Computed values

When Ca$_{4}$PtO$_{6}$ (calcium platinum oxide) (R$\bar{3}$c) is calculated with r²SCAN, the vibrational contribution to the entropy at 50 K is 11 J/(mol K), the vibrational contribution to the entropy at 100 K is 51 J/(mol K), the vibrational contribution to the entropy at 200 K is 146 J/(mol K), the vibrational contribution to the entropy at 298 K is 228 J/(mol K), the vibrational contribution to the entropy at 600 K is 397 J/(mol K) and the vibrational contribution to the entropy at 1000 K is 532 J/(mol K). When intermetallic Pr$_{5}$Tl$_{3}$ (I4/mcm) is calculated with r²SCAN, the energy above hull (E$_{hull}$) is 0.0 meV/atom, the total density of states (TDOS) at E$_{F}$ is 0.69 per eV per atom, the bare electronic specific heat coefficient γ is 13.04 mJ/(mol K²), the crystallographic density D$_{x}$ is 8.57 g/cm³, the total magnetization excluding 4f moments is 0.45 μB per formula unit and the ΔE$_{f}$ with SOC is -0.488 eV atom⁻¹. We ran r2SCAN+rVV10 on La6P2Te3S (C2/m) and found that its energy above hull (E$_{hull}$) is 1 meV/atom, its E$_{coh}$ per atom is 5.58 eV atom⁻¹, its total density of states (TDOS) at E$_{F}$ is 0.41 per eV per atom, its bare electronic specific heat coefficient γ is 11.5 mJ/(mol K²), its crystallographic density D$_{x}$ is 6.02 g/cm³ and its ΔE$_{f}$ with SOC is -1.994 eV atom⁻¹. When intermetallic LaCo$_{2}$Ga (R$\bar{3}$m) is calculated with r²SCAN, the energy above hull (E$_{hull}$) is 99 meV/atom, the E$_{coh}$ per atom is 4.30 eV atom⁻¹, the total density of states (TDOS) at E$_{F}$ is 0.46 per eV per atom, the bare electronic specific heat coefficient γ is 4.36 mJ/(mol K²) and the crystallographic density D$_{x}$ is 6.92 g/cm³. We ran PBEsol+DMFT on SrNi2P2 (I4/mmm) (+1.2% biaxial strain in the (110) plane) and found that its linear specific heat coefficient γ is 8.195 mJ/(mol K²). When V2Ir3Zn (P4/mmm) (at 3 GPa) is calculated with PBEsol+DMFT, the linear specific heat coefficient γ is 16.110 mJ/(mol K²). We ran r²SCAN on intermetallic Mn$_{2}$FePt$_{8}$ (C2/m) and found that its energy above hull (E$_{hull}$) is 74 meV/atom, its E$_{coh}$ per atom is 5.53 eV atom⁻¹, its total density of states (TDOS) at E$_{F}$ is 0.78 per eV per atom, its bare electronic specific heat coefficient γ is 20.2 mJ/(mol K²), its crystallographic density D$_{x}$ is 17.5 g/cm³ and its ΔE$_{f}$ with SOC is -0.373 eV atom⁻¹. We ran r²SCAN on NdTa7O19 (P-6c2) and found that its C$_{V}$ at 50 K is 81 J/(mol K), its C$_{V}$ at 100 K is 211 J/(mol K), its C$_{V}$ at 200 K is 400 J/(mol K), its C$_{V}$ at 298 K is 502 J/(mol K), its C$_{V}$ at 600 K is 618 J/(mol K) and its C$_{V}$ at 1000 K is 651 J/(mol K). When In$_{4}$GeS$_{4}$ (Pa$\bar{3}$) is calculated with r²SCAN, the 300 K volume is 26.07 Å3/atom, the theoretical density at a temperature of 300 K is 4.67 g/cm³, the static bulk modulus is 33 GPa, the bulk modulus at 0 K is 32 GPa, the bulk modulus at room temperature is 32 GPa and the Cp at room temperature is 208.8 J/(mol K). In experiments on it, the volume is 24.75 Å³/atom (diffraction). When FrLi$_{2}$Te$_{2}$ (francium lithium telluride) (P4/nmm) is calculated with r2SCAN+rVV10, the energy above hull (E$_{hull}$) is 57 meV/atom, the total density of states (TDOS) at E$_{F}$ is 0.11 per eV per atom, the bare electronic specific heat coefficient γ is 1.35 mJ/(mol K²), the crystallographic density D$_{x}$ is 5.46 g/cm³ and the ΔE$_{f}$ with SOC is -1.063 eV atom⁻¹. We ran r²SCAN on intermetallic NiPt (Pmmn) and found that its energy above hull (E$_{hull}$) is 60 meV/atom, its E$_{coh}$ per atom is 5.24 eV atom⁻¹, its total density of states (TDOS) at E$_{F}$ is 1.11 per eV per atom, its bare electronic specific heat coefficient γ is 5.22 mJ/(mol K²), its crystallographic density D$_{x}$ is 15.95 g/cm³ and its ΔE$_{f}$ with SOC is -0.065 eV atom⁻¹. Measurements on NiPt (P4/mmm) find a formation enthalpy of -19 kJ/mol (298 K, calorimetry). Measurements on Pt0.5Ni0.5 (alloy, disordered fcc, Fm-3m) find a Sommerfeld coefficient of 12.81 mJ/(mol K²) (polycrystal, disordered, low-temperature specific heat). When Ta2PdSe4S2 (C2/m) is calculated with r2SCAN+rVV10, the energy above hull (E$_{hull}$) is 19 meV/atom, the E$_{coh}$ per atom is 5.07 eV atom⁻¹, the total density of states (TDOS) at E$_{F}$ is 0.14 per eV per atom, the bare electronic specific heat coefficient γ is 3.06 mJ/(mol K²), the crystallographic density D$_{x}$ is 7.27 g/cm³ and the ΔE$_{f}$ with SOC is -0.834 eV atom⁻¹.